According to r2SCAN0, Cd2ZrF8 (space group I-42m) has a calculated lowest direct bandgap of 8.64 eV, a mass per unit volume of 5.34 g cm⁻³ and an E_compound − E_competing phases of 14 meV per atom. At the r²SCAN level, Mn2O(PO4) (space group C2/c) shows a calculated lowest direct bandgap of 0.66 eV. At the HSEsol level, KAuS2 (space group Pmmm) shows a calculated lowest direct bandgap of 1.92 eV, a mass per unit volume of 4.86 g cm⁻³ and an E_compound − E_competing phases of 26 meV per atom. According to r²SCAN, CaMgZn4As4 (space group P-3m1) has a calculated lowest direct bandgap of 1.03 eV. At the r²SCAN level, half-Heusler LiAlGe shows a calculated lowest direct bandgap of 1.95 eV. At the HSE level, Mg3SbN (space group Pm-3m) shows a calculated lowest direct bandgap of 1.56 eV. As measured, Mg3SbN (Pm-3m) has a smallest direct gap of 1.3 eV (film, 295 K, optical absorption onset). At the HSE level, Mg2Ga2Se4S (space group P-3m1) shows a calculated lowest direct bandgap of 1.53 eV. According to HSE, TlNbWO6 (space group R3m) has a calculated lowest direct bandgap of 2.10 eV. At the r2SCANh level, trigonal LiNbO3 shows a calculated lowest direct bandgap of 4.96 eV, a mass per unit volume of 4.68 g cm⁻³ and an E_compound − E_competing phases of -28 meV per atom. Experiment gives it a smallest direct gap of 3.9 eV (single crystal, 298 K, direct transition) and a density of 4.6 g/cm³. At the HSEsol level, K2SnTe5 (space group I4/mcm) shows a calculated lowest direct bandgap of 1.08 eV, a calculated E_gap with SO coupling of 0.98 eV, a mass per unit volume of 5.12 g cm⁻³ and an E_compound − E_competing phases of -15 meV per atom. Measurements on it find a density of 5.02 g/cm³ (tetragonal, X-ray density). According to HSE, AgC (space group P-6m2) has a calculated lowest direct bandgap of 3.05 eV. According to HSE, KLuHfSe4 (space group P2/m) has a calculated lowest direct bandgap of 1.94 eV.